Experiment gives O5V3 (P2/c) an ordered moment of 0.67 μB (for V, 1.5 K, neutron powder diffraction).
Q: What does DFT (r2SCAN) give for high-temperature O$_5$V$_3$ in C2/c, #15?
A: The largest local moment is 1.43 Bohr magnetons, the magnetic polarization J is 0.72 T, the abs(P(E$_F$)) is 100 % and the energy gain of the FM state over the most stable alternative spin configuration is 31 meV per magnetic atom.

Task: estimate the DFT (r2SCAN) result for CrN$_2$Zn in Pna2$_1$, #33.
Answer: largest local moment 1.70 Bohr magnetons, magnetic polarization J 0.52 T, abs(P(E$_F$)) 100 % and energy gain of the FM state over the most stable alternative spin configuration 52.1 meV per magnetic atom

Task: estimate the DFT (r2SCAN) result for Mn$_4$Ti$_5$ in P$\bar{3}$m1, #164 (remark: the magnetic order is undecided).
Answer: largest local moment 3.15 Bohr magnetons, magnetic polarization J 0.29 T, abs(P(E$_F$)) 70 % and energy gain of the FM state over the most stable alternative spin configuration -78 meV per magnetic atom

Task: estimate the r2SCAN+U+rVV10 result for F$_7$FeSe in P2$_1$, #4.
Answer: largest local moment 4.06 Bohr magnetons, magnetic polarization J 0.00 T and energy gain of the FM state over the most stable alternative spin configuration -103 meV per magnetic atom

Task: estimate the r2SCAN+U result for Ge$_7$MnO$_{32}$V$_8$ in Fmm2, #42.
Answer: largest local moment 2.67 Bohr magnetons, magnetic polarization J 0.00 T and energy gain of the FM state over the most stable alternative spin configuration -1 meV per magnetic atom

Q: What does r2SCAN+U give for F$_6$FeKRb$_2$ in Fm$\bar{3}$m, #225 (remark: the magnetic order is undecided)?
A: The largest local moment is 4.09 Bohr magnetons, the magnetic polarization J is 0.33 T and the energy gain of the FM state over the most stable alternative spin configuration is 0.0 meV per magnetic atom.

Task: estimate the DFT (PBEsol) result for Al$_7$La$_{24}$MoO$_{48}$ in Cm, #8 (remark: the magnetic order is undecided).
Answer: largest local moment 0.96 Bohr magnetons, magnetic polarization J 0.03 T and energy gain of the FM state over the most stable alternative spin configuration 0.0 meV per magnetic atom

Task: estimate the r2SCAN+U result for B$_2$MnO$_6$Si in R$\bar{3}$, #148.
Answer: largest local moment 4.35 Bohr magnetons, magnetic polarization J 0.00 T and energy gain of the FM state over the most stable alternative spin configuration -1 meV per magnetic atom

Q: What does r2SCAN+rVV10 give for Cs$_2$NpO$_4$ in I4/mmm, #139?
A: The largest local moment is 0.93 Bohr magnetons, the magnetic polarization J is 0.00 T and the energy gain of the FM state over the most stable alternative spin configuration is -13 meV per magnetic atom.

Task: estimate the r2SCAN+U result for GeMn$_2$O$_{12}$Ti$_3$ in Cmmm, #65.
Answer: largest local moment 2.62 Bohr magnetons, magnetic polarization J 0.00 T and energy gain of the FM state over the most stable alternative spin configuration -5 meV per magnetic atom

Q: What does DFT (r2SCAN) give for Ca5Ir3O12 in P-62m (remark: the magnetic order is undecided)?
A: The largest local moment is 0.73 Bohr magnetons, the magnetic polarization J is 0.08 T, the abs(P(E$_F$)) is 35 % and the energy gain of the FM state over the most stable alternative spin configuration is -9 meV per magnetic atom.

Task: estimate the r2SCAN+rVV10 result for CeNb2Sb4 in P4/mmm (remark: the magnetic order is undecided).
Answer: largest local moment 0.98 Bohr magnetons, magnetic polarization J 0.02 T and abs(P(E$_F$)) 22 %